First-principles data

We ran DFT (r2SCAN) on chalcopyrite CdGeP₂ (I4̄2d, tetragonal) and found that its magnetic moment per atom is 0.0 μ_B/atom.
We ran DFT (r2SCAN) on CuAl2S4 (Fd-3m) (remark: the magnetic order is undecided) and found that its magnetic moment per atom is 0.0 μ_B/atom.
When La₂NiSi (Amm2, orthorhombic) is calculated with DFT (r2SCAN), the magnetic moment per atom is 0.0 μ_B/atom.
When Ca₂TeBrCl (R3m, rhombohedral) is calculated with HSE06+D3, the magnetic moment per atom is 0.0 μ_B/atom.
We ran DFT (r2SCAN) on CaInN (Pmma, orthorhombic) and found that its magnetic moment per atom is 0.0 μ_B/atom.
We ran DFT (r2SCAN) on BaNi₂Cu₂Au₂ZnSn₂ (Cmmm, orthorhombic) and found that its magnetic moment per atom is 0.0 μ_B/atom.
When GdY3Fe4O12 (Pm) is calculated with r2SCAN+U, the magnetic moment per atom is 0.3 μ_B/atom.
When FeNi2 (I4/mmm) is calculated with DFT (r2SCAN), the magnetic moment per atom is 1.4 μ_B/atom. In the lab, FeNi2 (alloy, Fm-3m) shows a saturation moment per atom of 1.444 μB (2 K, SQUID).
When RbZr₂OTe₂ (P3̄m1, trigonal) is calculated with r2SCAN+rVV10, the magnetic moment per atom is 0.0 μ_B/atom.
We ran hybrid DFT (HSE06) on the (112̄0) surface plane of LaRuCo₂ (R3m, rhombohedral) (6.2 Å film) and found that its magnetic moment per atom is 1.2 μ_B/atom.
When NpSn₃ (P4/mmm, tetragonal) (+1.5% biaxial strain in the (100) plane) is calculated with MGGAC, the magnetic moment per atom is 0.0 μ_B/atom.
When Pd9Pt2Sb (P4/mmm) is calculated with DFT (r2SCAN), the magnetic moment per atom is 0.0 μ_B/atom.
When NbSbO₄ (Pc, monoclinic) is calculated with r2SCANh, the magnetic moment per atom is 0.0 μ_B/atom.
When Cs2AlTe3O12 (R-3m) is calculated with DFT (r2SCAN), the magnetic moment per atom is 0.1 μ_B/atom.
When CrCu₅Ga₂ (P4/mmm, tetragonal) is calculated with DFT (r2SCAN), the magnetic moment per atom is 0.0 μ_B/atom.
When Sn₃Te₄ (Pm3̄m, cubic) is calculated with DFT (r2SCAN), the magnetic moment per atom is 0.0 μ_B/atom.